Simulation summary

With r²SCAN, we obtain for Y₂Rh₂Si (C2/c) a 11 component of the elastic stiffness tensor in Voigt notation of 168 GPa, a 12 component of the elastic stiffness tensor in Voigt notation of 94.0 GPa, a 13 component of the elastic stiffness tensor in Voigt notation of 88.0 GPa, a 22 component of the elastic stiffness tensor in Voigt notation of 152 GPa, a 23 component of the elastic stiffness tensor in Voigt notation of 99.2 GPa and a 33 component of the elastic stiffness tensor in Voigt notation of 146 GPa.
Calculations on C₈H₁₂N₄ (P1̄) (uniaxial [001] strain of -2.4%) with rVV10 yield a mean atomic volume of 9 Å^3/atom. As measured, unstrained C8H12N4 (P-1) has a volume of 9.86 Å³/atom (183 K, diffraction).
Calculations on Mn2B (I4/mcm) (+3% biaxial strain in the (001) plane) with r2SCAN+rVV10 yield a D(E) averaged from about 0.2 eV below to about 0.2 eV above E_F of 0.782 states/eV per atom.
With r²SCAN, we obtain for PdCuSn₄ (I4/mcm) a Cu quadrupolar coupling magnitude of 9.46 MHz, a highest zero-field quadrupole resonance frequency of the Cu nuclei of 4.73 MHz, a tin electric field gradient (V_zz) of -2.68 ×10²¹ V/m² and a η of the EFG at Sn of 0.93.
Calculations on non-crystalline Ge₁₉Te₄₃S₃₈ with r2SCAN+rVV10 (remark: a learned potential made the glass; the alloy has partly unmixed; this method failed its lab check; its conductivities tend to be low) yield a k_AF (T = 600 K) of 0.149 W/(m·K).
With vdW-DF3-opt1, we obtain for V2Te (P4/nmm) a mean atomic volume of 18 Å^3/atom.
Calculations on HfZrMoGa (P4mm) with GGA-PBEsol (remark: without LO-TO splitting) yield a top zone-centre optical mode of 223 cm⁻¹.
Calculations on manganese incorporated on the vanadium sublattice in K₃VO₃S (P2₁/m) with r2SCAN with HSE06 band edges (remark: further charges may be stable) yield an ε(1+/0) − E_v of 0.66 eV, an E_c − ε(1+/0) of 3.68 eV, an ε(0/1−) − E_v of 3.21 eV and an E_c − ε(0/1−) of 1.13 eV.
Calculations on Cs3KCdCl6 (R-3c) with r2SCAN+rVV10 yield a K quadrupolar coupling magnitude of 3.14 MHz, a highest zero-field quadrupole resonance frequency of the K nuclei of 1.57 MHz, a cadmium electric field gradient (V_zz) of -0.89 ×10²¹ V/m², a η of the EFG at Cd of 0.00, a chlorine electric field gradient (V_zz) of 6.34 ×10²¹ V/m² and a η of the EFG at Cl of 0.07.
With r2SCAN+rVV10 with HSE06 band edges, we obtain for fluorine incorporated on the selenium sublattice in AgMgGaSe₃ (Cm) (Wyck. 2a, frac. coords. 0.5 0 0.72, most defect-favoring growth limit) a formation energy for E_F in the middle of the band gap of 1.80 eV.
With r2SCAN+U, we obtain for Sr₂NiF₇ (P2₁/c) a number of 3d electrons per nickel atom in filled states of 7.9, an occupied Ni 3d band centre relative to the VBM of -3.19 eV, a number of 2p electrons per fluorine atom in filled states of 5.7 and an occupied F 2p band centre relative to the VBM of -2.35 eV.
With HSE, we obtain for CdZn₆S₇ (R3m) a min. optical phonon freq. at Γ (imag. as negative) of 32.93 cm⁻¹.